Within r2SCAN+U, Cr2MnNiO6 [#146] is found to have a net magnetic moment μ of 0.7 μ_B/atom.
Within DFT (r2SCAN), IrO2 [P42/mnm] is found to have a width of the hyperbolic energy window of 0.00 eV, a C* of 15, a L* of 45, a CIELAB a* of 15, a CIE b* of -2 and a minimum ħω_p over polarizations of 3.20 eV.
Within hybrid DFT (HSE06), Na2Se4TaTl [#121] is found to have a theoretical minimum direct band gap of 2.51 eV.
A sheet of ZrTiS6 [Pm] (1 layer) was studied in PET-OMat-S+D3(BJ) (machine-learned potential), where its cleaving energy equals 0.4 J/m2.
MgZnGa [P63mc] was studied in DFT (r2SCAN), where its net magnetic moment μ equals 0.0 μ_B/atom.
zinc-blende ZnSe [F-43m] (-0.8% biaxial strain in the (001) plane) was studied in PBEsol on HSE06 bands + SOC, where its orientation-averaged electron mobility at 300 K equals 805.0 cm²/(V s), its directionally averaged electron mobility in the plane of the applied strain at T = 300 K equals 804.6 cm²/(V s), its electron mobility μe normal to the strain plane at 300 K equals 805.9 cm²/(V s), its p-type carrier mobility at 300 K (orientational average) equals 83.53 cm²/(V s), its average μh in the strain plane at 300 K equals 89.22 cm²/(V s) and its hole mobility perpendicular to the strained plane at 300 K equals 72.15 cm²/(V s). Measurements on unstrained ZnSe (F-43m) find an electron mobility of 0.053 m²/(V s) (300 K) and a hole mobility of 28 cm²/(V s) (298 K).
Within r2SCAN+rVV10, FH5O2 [#18] is found to have a net magnetic moment μ of 0.0 μ_B/atom.
Within DFT (r2SCAN), Cs3Ta2Te6 [#38] is found to have a theoretical VBM–CBM gap of 0.0 eV.
SiVW [#216] was studied in DFT-PBEsol, where its minimum optical phonon frequency ω_min at the Γ point (imaginary modes negative) equals 216.7 cm^-1.
Within r2SCAN+rVV10, CsMnSb [#129] is found to have a maximum magnetic moment on an individual atom of 4.28 μ_B, a saturation magnetization of 0.00 T and a min(E_non-FM) − EFM of -239 meV per magnetic atom. Experimentally, CsMnSb (P4/nmm) has an ordered moment of 4.31 μB (powder, for Mn, 10 K, neutron diffraction).
Within DFT (r2SCAN), CH6B6As [#164] is found to have a D_calc of 1.92 g cm⁻³, a decomposition energy ΔEd (compound minus competing phases) of -39 meV per atom and a cohesive energy Ec of 4.64 eV per atom.
Within optB88-vdW, vacancy-ordered double perovskite Cs2I6Pt is found to have an average volume per atom of 42 Å3/atom. In experiments on it, the volume is 38.59 Å³/atom (diffraction).
Cl3CrRb [#221] was studied in r2SCAN+rVV10, where its D_calc equals 3.36 g cm⁻³, its cohesive energy Ec equals 3.56 eV per atom and its DOS at EF equals 0.17 per eV per atom.
β-ClCs was studied in PET-OMAD-S (machine-learned potential) (remark: without LO-TO splitting), where its ω_max(Γ) equals 96 cm^-1. Experimentally, ClCs (Pm-3m) has a highest zone-centre phonon of 101 cm⁻¹ (film, far-infrared transmission).
Hf2N5Ti2Zr [#139] was studied in PET-MAD-S 1.6 (machine-learned potential), where its elastic stiffness coefficient c44 equals 100.9 GPa, its Voigt-Reuss-Hill Poisson ratio ν_VRH equals 0.251, its polycrystalline longitudinal elastic wave velocity vl equals 6.664 km s⁻¹, its transverse elastic wave velocity in the polycrystal equals 3.841 km s⁻¹ and its Debye temperature ΘD from the average sound velocity equals 570.1 K.
Within DFT-PBE, BaCu2O4Sr [#139] is found to have a D_calc of 5.91 g cm⁻³, a decomposition energy ΔEd (compound minus competing phases) of 58 meV per atom, a cohesive energy Ec of 4.51 eV per atom and a DOS at EF of 0.19 per eV per atom.